According to DFT-r2SCAN, cubic ScTi₃N₄ [Pm-3m, cubic] has a crystallographic density D_x of 5.13 g/cc, an E_hull (compound itself excluded from the hull) of 34 meV per atom, a cohesive energy per atom of 6.62 eV per atom and a density of states at the Fermi level of 0.39 per eV per atom.
At the DFT-PBEsol level, Hf3Ni3Sb4 [I-43d] (compare: mixture) shows a GGA-PBEsol atomic volume of 18.11 Å^3/atom and an E_f (PBEsol) of -0.627 eV per atom.
At the DFT (LDA) level, monoclinic B₂NP [Cm, monoclinic] (remark: without LO-TO splitting) shows a highest optical phonon frequency at Γ of 1096 1/cm.
According to DFT-PBEsol, tetragonal Lu₂Co₉Pt₇ [I4/mmm, tetragonal] has a calculated band-gap energy of 0.00 eV.
According to PBE+D3(BJ), a sheet of 1T-SnSSe (thickness of 3 layers) has a cleaving energy of 0.37 J m-2.
According to revPBE, cubic WNi [Pm-3m, cubic] (at the lattice parameters of WMo) has a calculated band-gap energy of 0.00 eV.
According to DFT-r2SCAN, Na4NiOF4 [P4/nmm] has a magnetization M of 0.00 μ_B/atom.
At the DFT-r2SCAN level, hexagonal LuAuSi [P-6m2, hexagonal] shows a crystallographic density D_x of 11.41 g/cc, an E_hull (compound itself excluded from the hull) of 19 meV per atom, a cohesive energy per atom of 4.94 eV per atom and a density of states at the Fermi level of 0.43 per eV per atom.
According to DFT-r2SCAN, tetragonal K₂Nb₅O₉ [P4/mmm, tetragonal] has a crystallographic density D_x of 5.52 g/cc, an E_hull (compound itself excluded from the hull) of 12 meV per atom, a cohesive energy per atom of 6.28 eV per atom and a density of states at the Fermi level of 0.23 per eV per atom.
At the MACE-MPA-0+D3(BJ) (machine-learned potential) level, a sheet of rhombohedral MoSeTe [R3m, rhombohedral] (thickness of 2 layers) shows a cleaving energy of 0.61 J m-2.
At the r2SCAN+U level, Ba2CoWO6 [Fm-3m] shows a formation energy per atom of -2.63 eV per atom.
According to RPBE+D3, a sheet of bismuth telluride (Bi₂Te₃) (remark: doubtful: it includes the strain energy of another functional's geometry) has a formation energy per atom of -0.19 eV per atom.
At the r2SCAN+U level, monoclinic Cs₂KCo₂O₅ [Cm, monoclinic] shows a formation energy per atom of -1.37 eV per atom.
According to r2SCAN+rVV10, rhombohedral Au₂InGa₂Pb [R3m, rhombohedral] has a magnetization M of 0.00 μ_B/atom.
At the DFT-PBE level, LuScP2O8 [I-4m2] shows a hole conductivity effective mass (directional harmonic mean) of 2.889 m_e, a G_VRH of 70.54 GPa, a Young's modulus E in the Hill approximation of 181.8 GPa, a highest Γ-point phonon frequency of the simulation cell of 1058 1/cm, a VRH Poisson's ratio of 0.288 and a longitudinal acoustic velocity (polycrystalline average) of 6.903 km s⁻¹.
At the DFT-PBEsol level, Rb3AgCl4 [Pm-3m] shows a formation energy per atom of -1.49 eV per atom.
At the PET-OMat-S (machine-learned potential) level, monoclinic MgZn₂O₃ [Cm, monoclinic] (+1% equibiaxial strain in (001)) shows a strain energy per atom of 1.558 meV per atom and a direction-averaged in-plane stress σ_ip (positive for tension) of 1.983 GPa.
At the DFT-PBEsol level, CaZn2P2 [P-3m1] (at 10 GPa) shows a lowest Γ-point phonon frequency excluding acoustic modes (imaginary reported as negative) of 101.8 1/cm, a Tr(κ_L)/3 at room temperature of 11.53 W/(m K), a phonon thermal conductivity κ_ph in the plane normal to c at room temperature of 12.96 W/(m K), a lattice thermal conductivity κ_L along c at room temperature of 8.656 W/(m K) and an orientation-averaged phonon thermal conductivity at room temperature for isotopically pure material of 12.02 W/(m K). When CaZn2P2 (P-3m1) at ambient pressure is measured, the thermal conductivity is 3.3 W/(m K) (295 K, experimental lattice thermal conductivity).
At the MACE-MPA-0 (machine-learned potential) level, Cu2GeO2 [C2/c] shows a lowest Γ-point phonon frequency excluding acoustic modes (imaginary reported as negative) of 39.56 1/cm.
According to DFT-r2SCAN, hexagonal RuIr₂B₂ [P6₃/mmc, hexagonal] has a volume per atom of 11.2 Å^3/atom.
At the DFT-r2SCAN level, MgSiF6 [R-3] shows an electron large-polaron effective mass of 1.076 m_e, a Fröhlich coupling constant for electrons of 3.05, a large-polaron binding energy E_p (electrons) of 245.6 meV, a hole Fröhlich coupling constant α of 12.50, a ⟨ħω_LO⟩ of 77 meV and a clamped-ion dielectric constant ε_∞ for polaron modeling of 1.89.
According to DFT-PBE, hexagonal MgPt [P-6m2, hexagonal] has a calculated band-gap energy of 0.00 eV.
According to PBE+D3(BJ), HfSSe [P3m1] has a calculated largest E_g near the Fermi energy of 0.204 eV and a calculated HOMO-LUMO gap of 0.204 eV.
At the MACE-MPA-0 (machine-learned potential) level, ZrVMoSi6 [P2] shows a lowest Γ-point phonon frequency excluding acoustic modes (imaginary reported as negative) of 147.1 1/cm.
At the DFT-r2SCAN level, orthorhombic PdThS₂ [Pnma, orthorhombic] shows a formation energy per atom of -1.58 eV per atom.
At the r2SCAN+rVV10 level, orthorhombic RhTeCl [Pmmn, orthorhombic] shows a volume per atom of 23.2 Å^3/atom.
At the r2SCAN+rVV10 level, trigonal cesium nonachlorodithallate(III) (Cs₃Tl₂Cl₉) [P-3m1, trigonal] shows a formation energy per atom of -1.63 eV per atom.
According to HSE06@PBE, hexagonal ordered YIn₀.₅Ga₀.₅O₃ [P-6m2, hexagonal] (P = 16 GPa) has a calculated band-gap energy of 4.38 eV.
At the BLYP+D3(BJ) level, rhombohedral ordered MgSi₀.₅Ge₀.₅O₃ [R3, rhombohedral] shows a hole conductivity effective mass (directional harmonic mean) of 2.241 m_e.
At the DFT-r2SCAN level, hexagonal LiZnGe [P-6m2, hexagonal] shows a crystallographic density D_x of 4.99 g/cc, an E_hull (compound itself excluded from the hull) of -7 meV per atom, a cohesive energy per atom of 2.58 eV per atom and a density of states at the Fermi level of 0.15 per eV per atom.
According to LDA (VWN), a sheet of O1-cobalt dioxide [P-3m1, trigonal] (thickness of 5 layers) has a magnetization M of 0.28 μ_B/atom.
At the DFT-r2SCAN level, rock salt titanium carbide (+0.8% equibiaxial strain in (001)) shows a ρλ product along [001] of 23.75 10⁻¹⁶ Ω m², a strain energy per atom of 2.316 meV per atom and a direction-averaged in-plane stress σ_ip (positive for tension) of 4.529 GPa.